Simulation summary

1. Li2BaSnS4 (#121): DFT (r2SCAN) mean electron mass 0.64 m_e
2. K3Ce(PO4)2 (#11): r2SCAN+U volume 14.5 Å³/atom; vs measured: volume 14.57 Å³/atom (diffraction)
3. interface between a-Hf0.8Er0.2O1.9 and InP: dielectric-dependent PBE0 (remark: a learned potential made the glass; this method failed its lab check; 4f levels left out) theoretical insulator gap 6.235 eV
4. Bi2SnTe4 (#166): HSE06+D3 theoretical band gap 0.61 eV
5. SrMgBi2 (#139): r2SCAN+rVV10 elastic constant (C11) 84.3 GPa, elastic constant (C12) 26.3 GPa, elastic constant (C13) 16.3 GPa, elastic constant (C33) 52.0 GPa, elastic constant (C44) 23.3 GPa, elastic constant (C66) 32.8 GPa
6. NbSbO4 (#8): DFT (r2SCAN) energy above hull 66 meV/atom, cohesive energy 5.63 eV/atom, density 5.02 g/cm³, formation energy with spin-orbit coupling -2.230 eV/atom; vs measured: NbSbO4 (stibiocolumbite, Pna21): density 5.728 g/cm³ (calculated from X-ray cell)
7. Y3RuGa3Ge2 (#189), (10-10)-oriented surface, 11.9 Å film: PET-OMAD-S (machine-learned potential) surface energy 1.21 J/m2
8. SrGaO(BO3) (#55): hybrid DFT (HSE06) theoretical band gap 5.60 eV
9. lanthanum(III) sulfide (#62): hybrid DFT (HSE06) theoretical band gap 1.76 eV; vs measured: La2S3 (phase not stated): band gap 2.91 eV
10. aluminium monoxycarbide (#166): r2SCAN with spin–orbit coupling (remark: The undoped crystal's own electrons and holes change the coefficient by 10 μV/K or more up to 10¹⁸ per cm³ at 900 K, and the second set's often at heavier doping and lower temperature too. Those values hang on the gap, and on giving electrons and holes the same relaxation time. r2SCAN usually makes a gap too narrow. HSE06 gives these bands a gap of 1.76 eV) undoped conductivity over relaxation time (900 K) 0.0047 ×10¹⁸ per Ω m s
11. Sc2SbTe (P4/mmm), (100) surface, ending in half a plane of ScTe over ScSb: r2SCAN+rVV10 tensile surface stress averaged over directions 0.9 N/m
12. YGa2 (P6/mmm): DFT (r2SCAN) density 6.07 g/cm³, energy above competing phases -61 meV/atom, cohesive energy 4.04 eV/atom, states at Fermi level 0.36 per eV per atom